First-principles data

Q: What does PBEsol give for zinc-blende GaP (space group F-43m)?
A: The direction-averaged CLTE at 300 K is 4.873 ppm/°C, the Gruneisen gamma at 300 K is 0.700, the constant-pressure heat capacity at 300 K is 43.76 J/(mol K) and the S_298.15 is 52.40 J/(mol K).
In the lab, GaP (F-43m) shows a linear thermal expansion coefficient of 4.7 10⁻⁶/K (298 K), a Grüneisen parameter of 0.76 (high-temperature value, thermal expansion), a heat capacity of 43.8 J/(mol K) (298 K) and a standard entropy of 52.3 J/(mol K) (cubic, 298 K).

Task: estimate the PET-OMAD-S (machine-learned potential) result for rock-salt potassium bromide (KBr).
Answer: direction-averaged CLTE at 300 K 42.62 ppm/°C, Gruneisen gamma at 300 K 1.645, constant-pressure heat capacity at 300 K 52.20 J/(mol K) and S_298.15 97.82 J/(mol K)
In the lab, KBr (Fm-3m) shows a linear thermal expansion coefficient of 39 10⁻⁶/K (rocksalt, 293 K), a Grüneisen parameter of 1.49 (high-temperature limit, thermal expansion data), a heat capacity of 52.3 J/(mol K) (300 K) and a standard entropy of 22.93 cal/(mol K) (NaCl type, 298 K).

Q: What does PBEsol, harmonic give for CsPbClF2 (space group P4mm)?
A: The top-to-bottom frequency ratio of the lowest-lying gap in the PBEsol phonon spectrum (1 when there is no gap) is 1, the E_ZPE from PBEsol phonons is 21.8 meV atom⁻¹, the vibrational contribution to the entropy at T = 298 K from DFT-PBEsol is 220.5 J/(mol K) and the constant-volume heat capacity at 298 K (PBEsol, harmonic approximation) is 120.5 J/(mol K).

Q: What does a learned potential, quasi-harmonic to first order, at constant pressure, on a structure that the potential relaxed and DFT didn't give for Cd17La2 (space group R-3m, No. 166)?
A: The constant-pressure heat capacity at 300 K from a machine-learning potential is 484 J/(mol K).

Q: What does PBEsol, quasi-harmonic to first order, at constant pressure, with the electrons' part, if any give for InCd (space group P4/mmm, No. 123)?
A: The PBEsol specific heat at constant pressure at 300 K is 54.4 J/(mol K).

Q: What does self-consistent phonons (a learned potential corrected by PBEsol, on DFT's structure as the potential relaxed it when warm) give for LaRhGe (space group I41md) (temperature: 300)?
A: The SCPH phonon entropy at 300 K using a machine-learned potential corrected to PBEsol is 127.8 J/(mol K) and the lowest dynamically stable temperature from SCPH with a PBEsol-corrected potential is 0.0 K.

Task: estimate the PBEsol, harmonic result for Ni2LaP2 (space group I4/mmm, No. 139).
Answer: top-to-bottom frequency ratio of the lowest-lying gap in the PBEsol phonon spectrum (1 when there is no gap) 1.37, E_ZPE from PBEsol phonons 37.1 meV atom⁻¹ and vibrational contribution to the entropy at T = 298 K from DFT-PBEsol 148.0 J/(mol K)

Q: What does PBEsol give for half-Heusler CoNbSb?
A: The wavenumber of the lowest-lying optical phonon at the Brillouin zone centre (negative if imaginary) is 198.9 1/cm, the direction-averaged CLTE at 300 K is 8.552 ppm/°C, the Gruneisen gamma at 300 K is 1.883, the constant-pressure heat capacity at 300 K is 74.58 J/(mol K) and the S_298.15 is 104.67 J/(mol K).